DFT results

| compound | symmetry | system | method | remark | result | experimental value |
|---|---|---|---|---|---|---|
| Sn2ZrPbO6 | P4mm | - | mTASK | doubtful | harmonic average of the effective mass of holes over crystal directions 0.824 m₀ | - |
| Hg2SeS | P-4m2 | - | r²SCAN+rVV10 | - | interband part of Im ε(ω) at a photon energy of 3 eV 6.9; interband part of Im ε(ω) at a photon energy of 5 eV 5.1 | - |
| L21 ZrCo2Ga | - | (001)-plane biaxial strain: -2% | LDA | - | average DOS within approximately ±0.2 eV of the Fermi level 0.793 states/eV per atom; mean carrier speed at the Fermi energy 2.612 10⁵ m/s; maximum spin magnetic moment on a single atom 0.000 μ_B | - |
| KLiUSe3 | Cmcm | - | r²SCAN+rVV10 | - | minimum Li–Se interatomic distance 2.49 Å; minimum U–Se interatomic distance 2.84 Å; minimum K–Se interatomic distance 3.30 Å | - |
| Tl2BaTcBr8 | P2/m | - | r²SCAN+rVV10 | - | hole density-of-states effective mass 2.7 m₀; effective density of states at the valence band edge at room temperature 1.1e+20 cm⁻³; spacing between the uppermost valence band and the next one of like spin 0.12 eV | - |
| LaGa3(BO3)4 | R32 | - | HSE06 | - | theoretical minimum vertical gap between the valence and conduction bands 6.67 eV; theoretical band-gap energy (incl. SOC) 6.59 eV | - |
| MgUCl6 | C2/m | - | r²SCAN+rVV10 shifted to the HSE06 gap | - | n(0) 1.77; electronic contribution to the dielectric constant 3.13; refractive index at a wavelength of 589 nm 1.80; long-wavelength refractive-index anisotropy 0.066; optical birefringence at 589 nm 0.074; Abbe's number 36 | - |
| YInS3 | Pnma | element: In | r²SCAN, harmonic | - | min ω_opt(Γ) (r2SCAN, < 0 if imaginary) -42 cm^-1; frequency of the top phonon branch at Γ at the r2SCAN level, ignoring LO-TO splitting 332 cm^-1; lowest phonon frequency at cell-doubling wave vectors from r2SCAN (negative values denote imaginary modes) -39 cm^-1; r2SCAN imaginary soft-mode frequency (most negative value, 0 if none) -42 cm^-1; maximum phonon frequency (r2SCAN) 357 cm^-1 | - |
| LaPd2ZnAl | P4/nmm | - | r²SCAN | - | lanthanum 5d density of states at the Fermi energy per eV per lanthanum atom 1.06; lanthanum 4f density of states at the Fermi energy per eV per lanthanum atom 0.10; palladium 4d density of states at the Fermi energy per eV per palladium atom 0.19; zinc 3d density of states at the Fermi energy per eV per zinc atom 0.007; aluminum 3p density of states at the Fermi energy per eV per aluminum atom 0.58 | - |
| LiMgAlF6 | P321 | - | r²SCAN | - | energy above the convex hull 0.0 meV/atom; E_coh 5.07 eV atom⁻¹; mass density 3.19 g/cm3 | - |
| Nb3Rh | Fm-3m | - | r²SCAN+SOC | - | mean atomic volume 16.7 Å³ per atom | Nb3Rh (Pm-3n): volume 16.73 Å³/atom (diffraction) |
| Bi2AlS4I | C2/m | - | r²SCAN+rVV10 | - | principal component of the electric field gradient at the bismuth site -21.0 ×10²¹ V/m²; electric field gradient asymmetry η at the bismuth nucleus 0.81; magnitude of CQ(Bi) 214 MHz; highest-frequency Bi NQR line 33.7 MHz; principal component of the electric field gradient at the aluminum site -2.69 ×10²¹ V/m²; electric field gradient asymmetry η at the aluminum nucleus 0.29 | - |
| Pd(001) coating on Ta2O5(100) (B-type pentoxide structure) | - | - | r²SCAN+rVV10 | this method failed a lab check: a work of adhesion's change between two substrates | ideal work of separation 1.19 J m-2; work of adhesion (limited to the metal's work of cohesion) 1.19 J m-2; wetting angle 116 degrees | - |
| CuClI | P1 | P1 chemical order, 62% hetero-pairs | PBEsol | - | average DOS within approximately ±0.4 eV of the Fermi level 0.566 states/eV per atom; relative energy vs. the P-1 ordering with 54% heteroatomic pairs 16.97 meV/atom | - |
| SrCaSn(PO4)2 | P21/m | (001)-oriented surface, outermost layer Sn, subsurface O | r²SCAN | - | Δz of surface Sn (positive away from the slab center) 0.04 Å | - |
| TmFe4Ge2 | Pnnm | - | r²SCAN | - | thulium 5d density of states at the Fermi energy per eV per thulium atom 0.38; iron 3d density of states at the Fermi energy per eV per iron atom 0.50; germanium 4s density of states at the Fermi energy per eV per germanium atom 0.017; germanium 4p density of states at the Fermi energy per eV per germanium atom 0.24 | - |